{"compound": "ZnS (zinc monosulfide)", "space_group": "P3m1", "method": "PET-MAD-S 1.6 (machine-learned potential)", "V/N [A^3/atom]": 19.6, "experiment": "ZnS (10-layer polytype, P63mc): volume = 19.76 Å³/atom (diffraction)"}
{"compound": "Al₂PBi", "space_group": "I4̄2d", "system": "under uniaxial strain of +3% in the [001] direction, other dimensions fixed", "method": "LDA", "computed minimum vertical band gap [eV]": 0.866}
{"compound": "Sc2NiCuGa4", "space_group": "Amm2", "method": "r²SCAN", "per-atom electron population of the occupied Sc(3d) states": 1.9, "occupied Sc 3d band center relative to the Fermi level [eV]": -2.14, "per-atom electron population of the occupied Ni(3d) states": 8.8, "occupied Ni 3d band center relative to the Fermi level [eV]": -2.22, "per-atom electron population of the occupied Cu(3d) states": 9.6, "occupied Cu 3d band center relative to the Fermi level [eV]": -3.96}
{"compound": "Mg2CdSe3", "space_group": "Cc", "system": "Se on Cd's site, in the growth that favours it most", "method": "r²SCAN+rVV10 with HSE06 band edges", "defect formation energy E^f for a mid-gap Fermi level [eV]": 1.77}
{"compound": "Y₆GaTe₃S₂(101̄) surface", "space_group": "C2/m", "method": "r²SCAN+rVV10", "workfunction [eV]": 3.11}
{"compound": "Ti₃P", "space_group": "I4̄", "method": "r²SCAN", "ρ [g/cm^3]": 4.72, "energy relative to the most stable decomposition products [meV per atom]": 16, "cohesive energy [eV/atom]": 5.27, "density of states at the Fermi level [per eV per atom]": 0.62, "experiment": "Ti3P (P42/n): density = 4.624 g/cm³ (X-ray)"}
{"compound": "C₁₂H₁₄N₄", "space_group": "P1̄", "method": "r²SCAN+rVV10", "conduction-band effective mass [m0]": 1.90}
{"compound": "Al6N3P2As", "space_group": "Pm", "method": "r²SCAN", "V/N [A^3/atom]": 14.9}
{"compound": "h-boron nitride", "space_group": "P6₃/mmc", "system": "(Al_B–v_B) defect complex", "method": "r²SCAN", "remark": "Al_B–v_B(0) has rearranged away from the named sites; v_B can rearrange into a lower defect", "binding energy E_b ((Al_B-v_B)⁰ from Al_B⁰ + v_B⁰, positive = bound) [eV]": 2.30}
{"compound": "Ag₂InGaTe₄", "space_group": "I4̄", "system": "300 K", "method": "r²SCAN+rVV10", "50% quantile of the κ_L-weighted phonon frequency distribution [cm⁻¹]": 18, "90% quantile of the κ_L-weighted phonon frequency distribution [cm⁻¹]": 63}
{"compound": "BaCaAlTaO₆", "space_group": "F4̄3m", "method": "r²SCAN", "formation energy per atom [eV/atom]": -3.28}
{"compound": "BiSb₇Te₁₂", "space_group": "C2/m", "method": "r²SCAN+rVV10", "dν/dP of the highest-wavenumber mode [cm-1/GPa]": 2.0, "Grüneisen parameter of the highest-frequency mode": 0.34, "lowest mode Grüneisen parameter γ_i, excluding modes below 50 cm-1": 0.0, "bulk modulus of elasticity [GPa]": 29}
{"compound": "La₄InSb₂", "space_group": "I4̄2d", "method": "r²SCAN+rVV10", "DOS at E_F [per eV per atom]": 0.86}
{"compound": "ScPtAg₂", "space_group": "I4/mmm", "method": "r²SCAN", "volume-normalized absorption cross section of a small nanosphere in water (400–700 nm) [μm²/μm³]": 12, "volume-normalized absorption cross section of a small nanosphere in water (700–1350 nm) [μm²/μm³]": 6.0}
{"compound": "YCrS₃", "space_group": "Pnma", "method": "r²SCAN", "rms displacement of Y along the a axis at 298 K [Å]": 0.076, "root-mean-square displacement of yttrium atoms along b at 298 K [Å]": 0.099, "298 K rms displacement ⟨u_c²⟩^(1/2) of yttrium atoms [Å]": 0.093, "rms displacement of Cr along the a axis at 298 K [Å]": 0.074, "root-mean-square displacement of chromium atoms along b at 298 K [Å]": 0.075, "298 K rms displacement ⟨u_c²⟩^(1/2) of chromium atoms [Å]": 0.077}
{"compound": "glassy Hf₃₃.₃₃O₆₆.₆₇ (at.%)", "system": "Brᵢ, mean across sites", "method": "HSE06", "remark": "this method missed its lab check; a learned potential made the glass; only 1 of 6 sites gave a value", "ε_vert(-1→0) − E_VBM [eV]": 0.67, "-1 → 0 charge transition level below the conduction band bottom, atoms fixed in the relaxed structure of charge state -1 [eV]": 4.96}
{"compound": "Sr₂ZnBi₂", "space_group": "Cmc2₁", "method": "PBEsol", "V/N [A^3/atom]": 32.7}
{"compound": "Rb₂K₂HgBi₂", "space_group": "R3̄m", "method": "HSE06", "computed smallest direct gap [eV]": 1.03, "computed band-gap energy (incl. SOC) [eV]": 0.54, "computed lowest direct bandgap including spin-orbit interaction [eV]": 0.56}
{"compound": "RbLi₂(IO₃)₃", "space_group": "P2₁/c", "method": "r²SCAN shifted to the HSE06 gap", "static refractive index n(0)": 1.83, "optical permittivity ε_opt": 3.35, "index of refraction at 589 nm": 1.87, "long-wavelength birefringence": 0.109, "birefringence at 589 nm": 0.120, "constringence": 30}
{"compound": "HfZrTiSnS₈", "space_group": "P2/m", "method": "LDA", "density of states within about 0.4 eV of the Fermi energy [states/eV per atom]": 0.143}
{"compound": "La₄ReBr₅", "space_group": "C2/m", "method": "r²SCAN+rVV10", "ρλ figure of merit along the worst transport axis [×10⁻¹⁶ Ω m²]": 866}
{"compound": "CoTaTe₂", "space_group": "P3m1", "system": "600 K", "method": "r²SCAN+rVV10", "50% quantile of the κ_L-weighted phonon frequency distribution [cm⁻¹]": 54, "90% quantile of the κ_L-weighted phonon frequency distribution [cm⁻¹]": 90}
{"compound": "In₂AlN₃", "space_group": "Cmc2₁", "system": "C_N, 8b (0.15, 0.18, 0.6)", "method": "r²SCAN with HSE06 band edges", "reorganization energy for hole capture by the q = -1 defect [eV]": 0.35, "avg. phonon energy (h⁺ capture at q = -1) [meV]": 50, "lower bound to the Huang-Rhys S factor for hole capture at a centre in charge state -1": 7.0}
{"compound": "SrAgO₂", "space_group": "C2/m", "system": "600 K", "method": "r²SCAN", "frequency ω at which the normalized cumulative κ_L of 100 nm grains reaches 50% [cm⁻¹]": 72, "frequency ω at which the normalized cumulative κ_L of 100 nm grains reaches 90% [cm⁻¹]": 293}
{"compound": "Ba₃MoO₆", "space_group": "P2₁/c", "system": "p-type conduction", "method": "r²SCAN+SOC", "remark": "The holes are so heavy that they may hop rather than move in bands, which the calculation assumes", "thermopower S with 1e+18 carriers/cm³ at 300 K [μV/K]": 754, "thermopower S with 1e+19 carriers/cm³ at 300 K [μV/K]": 556, "thermopower S with 1e+20 carriers/cm³ at 300 K [μV/K]": 358, "thermopower S with 1e+21 carriers/cm³ at 300 K [μV/K]": 164}
{"compound": "Ba3NiO4", "space_group": "R-3c", "method": "HSE06", "total magnetic moment per atom [μB/atom]": 0.25}
{"compound": "KTlS", "space_group": "P3m1", "method": "HSE06", "V/N [A^3/atom]": 32.9}
{"compound": "CsYTlInI₆", "space_group": "R3", "method": "LDA", "remark": "doubtful: it includes the strain energy of another functional's geometry", "formation energy per atom [eV/atom]": -1.32}
{"compound": "ZrTi₅Co₆", "space_group": "Cmmm", "method": "r²SCAN", "DOS at E_F [per eV per atom]": 0.57}
{"compound": "Cd4HgTe5", "space_group": "I-4m2", "system": "(100) surface, 6.9 Å film", "method": "HSE06", "surface ionization energy [eV]": 5.62}
{"compound": "CaCo₂(PO₄)₂", "space_group": "C2/c", "method": "r²SCAN+U", "depth of the opposite-spin VBM below the overall VBM [eV]": 0.17, "E_CBM(opposite spin) − E_CBM [eV]": 0.73}
{"compound": "K₃Sr₂SbO₆", "space_group": "C2/m", "method": "r²SCAN", "energy above hull (E_hull) [meV per atom]": 0.0, "cohesive energy [eV/atom]": 4.32, "ρ [g/cm^3]": 4.25, "formation enthalpy with spin-orbit coupling [eV/atom]": -2.170}